First-principles data

Calculations on monoclinic Zn$_2$C$_2$P$_3$N (Cc, #9) with DFT-HSE06 yield a theoretical band gap of 1.7 eV.

Calculations on LiCa2PuO6 (P21/c) with DFT-r2SCAN yield an energy of formation of -2.8 eV/atom.

Calculations on C4H16Fe3N4Se4 (C2/c) with r2SCAN+rVV10 yield a mean Bader charge (N) of -1.16 e, a mean Bader charge (H) of 0.22 e, a mean Bader charge (Fe) of 1.08 e, a mean Bader charge (C) of 0.33 e and a mean Bader charge (Se) of -0.84 e.

With DFT-r2SCAN, we obtain for Li3AgPu2S6 (C2/m) a magnetisation of 0.39 T.

With DFT-r2SCAN, we obtain for Zr5CoPb3 (P63/mcm) a sizes of spin moments (with spin-orbit coupling, Co) of 1.34 μB and a net spin moment (with spin-orbit coupling) of 0.46 μB per formula unit.

With r2SCAN+rVV10, we obtain for orthorhombic Rb$_4$P$_{21}$I (001) (Cmcm, #63) (terminated by a half-occupied layer of Rb, with 2 P beneath) an outer atoms move out from slab middle (Rb) of -0.42 Å.

With DFT-HSE06, we obtain for monoclinic LaBiO$_2$Se (P2$_1$/m, #11) a theoretical smallest direct gap of 3.421 eV.

With DFT-r2SCAN, we obtain for orthorhombic Ca$_5$Ga$_2$As$_6$ (Pbam, #55) a static permittivity of 18.

Calculations on CaB2O4 (Pbcn) with a hybrid's calculation of manganese's light (HSE06 ΔSCF on r2SCAN+U's structure, scaled to measurement) yield an energy of Mn²⁺'s emission of 2.36 eV.

Calculations on rhombohedral PbTi(BO$_3$)$_2$ (R-3, #148) with r2SCAN shifted to the HSE06 gap yield a refractive index at long wavelengths of 2.07, an electronic permittivity of 4.30, a refractive index at 589 nm of 2.14, a birefringence at long wavelengths of 0.082, a birefringence at 589 nm of 0.084 and a Abbe number of 21.

With DFT-r2SCAN, we obtain for BaTaO3 (Pm-3m) a vibrational free energy (50 K) of 57 meV/atom, a vibrational free energy (100 K) of 55 meV/atom, a vibrational free energy (200 K) of 43 meV/atom, a vibrational free energy (298 K) of 24 meV/atom, a vibrational free energy (600 K) of -74 meV/atom and a vibrational free energy (1000 K) of -260 meV/atom.

Calculations on rhombohedral Y$_8$AsTe$_3$S$_3$ (R-3m, #166) with r2SCAN+rVV10 yield an interband ε2 (0.5 eV) of 57, an interband ε2 (0.75 eV) of 33, an interband ε2 (1 eV) of 20, an interband ε2 (1.25 eV) of 13, an interband ε2 (1.5 eV) of 10 and an interband ε2 (2 eV) of 10.